Computed values

Ba6SrZr(BO3)6 [R-3] by r2SCAN+rVV10 -> density 4.89 g/cc, formation energy ΔEcp relative to the most competing phases -8 meV atom⁻¹, crystal binding energy relative to isolated atoms 6.60 eV/atom
BaAgSb [P63/mmc], Ba vacancy by r2SCAN+rVV10 with HSE06 band edges -> E(0/1-) - E_VBM 0.01 eV, E_CBM - E(0/1-) 0.50 eV, E(1-/2-) - E_VBM 0.02 eV, E_CBM - E(1-/2-) 0.48 eV
In1 Pd4 Sb12 [Im-3, cubic] by r2SCAN+rVV10 (remark: metallic, and in good metals electrons carry most of the heat) -> bulk/shear modulus ratio 3.05, speed of longitudinal sound waves 3.88 km/s, transverse elastic wave velocity vt 1.85 km/s, mean sound speed 2.08 km/s, Debye temperature (ΘD) 211 K, minimum lattice contribution to the thermal conductivity 0.49 W/m·K
Cd1 Ga1 N1 O1 [Pca21, orthorhombic] by HSE -> computed smallest direct gap 1.65 eV, computed SOC-corrected band gap 1.65 eV
amorphous Mo57W43 by r²SCAN (remark: a learned potential made the glass; some cells are partly ordered; this method failed its lab check) -> κ_tot(300 K) 7.13 W/m·K, electronic thermal conductivity at 300 K 6.49 W/m·K, κ_lat at T = 300 K 0.64 W/m·K
Co4 Cu1 Ni7 [P-3m1, trigonal] by r²SCAN -> minimum Co–Co interatomic distance 2.46 angstrom, NN Co–Ni separation 2.46 angstrom, minimum Cu–Cu interatomic distance 2.46 angstrom, minimum Ni–Ni interatomic distance 2.46 angstrom
Ca2 Mo1 O6 W1 [C2/m, monoclinic] by r2SCAN+U -> energy above hull (E_hull) 45 meV atom⁻¹, density 6.17 g/cc
Fe1 Ni2 [I4/mmm, tetragonal] by EAM (force field) -> elastic stiffness constant C44 241.4 GPa, Hill-averaged Poisson ratio 0.284, longitudinal wave velocity of the polycrystalline aggregate 7.125 km/s, transverse elastic wave velocity in the polycrystal 3.913 km/s, θD from the mean sound velocity 593.4 K
Pu2 S6 Tl2 U1 [C2/m, monoclinic] by r2SCAN+rVV10 -> modulus of the U atomic spin moment with SO coupling 1.80 μ_B, modulus of the Pu atomic spin moment with SO coupling 4.53 μ_B, net spin magnetisation including spin-orbit coupling 11.59 μB per formula unit
Br1 F1 H1 La1 [R-3m, rhombohedral] by r2SCAN+rVV10 -> average partial charge on lanthanum by Bader partitioning 2.09 e, average partial charge on hydrogen by Bader partitioning -0.61 e, average partial charge on bromine by Bader partitioning -0.66 e, average partial charge on fluorine by Bader partitioning -0.82 e
Fe1 Nb1 O4 [I-4m2, tetragonal] by r2SCAN+U shifted to the HSE06 gap -> direct absorption edge (α = 1 μm⁻¹) 3.52 eV, computed E_onset − Eg 0.69 eV, direct absorption edge (α = 10 μm⁻¹) 3.98 eV, 589 nm absorption coefficient due to k-conserving transitions 0.00 per μm, ideal PCE at 0.5 μm absorber thickness (direct transitions only) 1.2 %
Dy2 O1 S2 [P21/c, monoclinic], interstitial S (S_i), at the chemical potential limit most favorable to the defect by r2SCAN with HSE06 band edges (remark: further charges may be stable) -> formation energy with the Fermi level at midgap 1.46 eV
non-crystalline 67.5SiO2·23.8La2O3·8.6Al2O3 by r2SCAN+rVV10 (remark: a learned potential made the glass; this method failed its lab check; its conductivities tend to be low) -> Allen–Feldman κ at 100 K 0.359 W/m·K, Allen–Feldman κ at 150 K 0.477 W/m·K, Allen–Feldman κ at 200 K 0.559 W/m·K, Allen–Feldman κ at 250 K 0.617 W/m·K, Allen–Feldman κ at 400 K 0.718 W/m·K, Allen–Feldman κ at 500 K 0.753 W/m·K
Fm-3m Co2MnGe(100)/Fm-3m CaS(100) by r2SCAN+rVV10 (remark: this method failed a lab check: work of separation) -> work of separation W_sep 1.33 J/m^2
Cu2 Ga1 La1 Ti1 [I-4m2, tetragonal], fixed LaTiIr2Ga cell by r2SCAN+SOC -> DOS near EF (about ±0.2 eV) 0.867 states/eV per atom
LiLaTiO4 [P4/nmm] by r²SCAN -> magnitude of the La quadrupole coupling constant 68.3 MHz, highest-frequency La NQR line 14.6 MHz, Vzz(Ti) 3.06 ×10²¹ V/m², (Vxx − Vyy)/Vzz at the Ti site 0.00, magnitude of the Ti quadrupole coupling constant 18.3 MHz, highest-frequency Ti NQR line 3.91 MHz
KRaBP2O8 [Cc] by r²SCAN -> electron occupation of the 2p subshell per oxygen atom 5.1, DOS-weighted average of E − E_VBM over occupied O 2p states -2.54 eV
Be1 Na1 Sb1 [P63/mmc, hexagonal], n-type carriers by r2SCAN + spin-orbit coupling (remark: The undoped crystal's own electrons and holes change the coefficient by 10 μV/K or more up to 10¹⁸ per cm³ at 900 K, and the second set's often at heavier doping and lower temperature too. Those values hang on the gap, and on giving electrons and holes the same relaxation time. r2SCAN usually makes a gap too narrow. HSE06 gives these bands a gap of 1.27 eV) -> Seebeck coefficient (1e+18 cm⁻³ doping, 600 K) -691 μV/K, Seebeck coefficient (1e+19 cm⁻³ doping, 600 K) -493 μV/K, Seebeck coefficient (1e+20 cm⁻³ doping, 600 K) -299 μV/K, Seebeck coefficient (1e+21 cm⁻³ doping, 600 K) -131 μV/K
Ni6 Se2 Si1 [I4mm, tetragonal] by HSE -> largest sphere-integrated Ni moment magnitude 0.97 μ_B, largest sphere-integrated Se moment magnitude 0.13 μ_B
Al4 Fe1 Sc1 [Pmma, orthorhombic] by r²SCAN -> Sc 3d contribution to N(EF) in states per eV per Sc atom 0.39, Fe 3d contribution to N(EF) in states per eV per Fe atom 0.94, Al 3p contribution to N(EF) in states per eV per Al atom 0.17
SnTe [R3m] by HSE -> computed smallest direct gap 0.34 eV, computed SOC-corrected band gap 0.18 eV, computed lowest direct bandgap including spin-orbit interaction 0.18 eV; vs experiment: SnTe (Fm-3m): band gap = 0.2 eV; SnTe (rock salt, Fm-3m): band gap = 0.18 eV
Br4 Cl3 Sc3 Se1 [P3m1, trigonal] by HSE -> computed smallest direct gap 3.69 eV, computed SOC-corrected band gap 3.53 eV, computed lowest direct bandgap including spin-orbit interaction 3.53 eV
Fe1 Pt2 Zn1 [P4/mmm, tetragonal] by mBEEF -> DOS near EF (about ±0.2 eV) 0.402 states/eV per atom, average Fermi velocity 6.448 10⁵ m/s, spin polarisation in the vicinity of the Fermi level -39.13 %, highest spin magnetic moment among all atomic sites 3.286 μ_B
I-42d MgGeAs2(110) deposited on Fm-3m K2PtCl6(100) by r2SCAN+rVV10 with HSE06 band edges -> valence band offset of MgGeAs2 with respect to K2PtCl6 2.52 eV, conduction band offset of MgGeAs2 with respect to K2PtCl6 1.11 eV
Ag3 P1 Se4 [Pmn21, orthorhombic] by GGA-PBEsol -> V/N 23.3 Å3/atom
Ge1 Ir1 Ni2 [P4/mmm, tetragonal] by r2SCAN + spin-orbit coupling -> spin-only magnetisation 0.20 T
C13H15NO5S [P-1, triclinic] by r2SCAN+rVV10 shifted to the HSE06 gap -> long-wavelength refractive index 1.75, ion-clamped dielectric constant 3.06, refractive index at 589 nm 1.81, long-wavelength Δn 0.349, birefringence Δn at 589 nm 0.448, reciprocal dispersive power 15
Cd1 Mg2 Te4 Zn1 [I-42m, tetragonal] by HSE -> computed energy band gap 2.42 eV
Cu1 Ga1 S1 Se1 [I212121, orthorhombic], Se-on-S antisite (Se_S), at the chemical potential limit most favorable to the defect by r2SCAN with HSE06 band edges -> formation energy with the Fermi level at midgap 0.01 eV
Ir1 P2 Rh1 Sr1 [I-4m2, tetragonal], 193Ir Mössbauer parameters by r²SCAN -> isomer shift (IS) at the Ir site relative to Ir metal -0.22 mm/s
Be1 Cd1 Te3 Zn1 [Cc, monoclinic] by SevenNet-l3i5 (machine-learned potential) -> formation enthalpy -0.43 eV/atom
wallisite TlPbCuAs2S5 by r²SCAN -> DOS-weighted average of E − E_VBM over occupied S 3p states -2.88 eV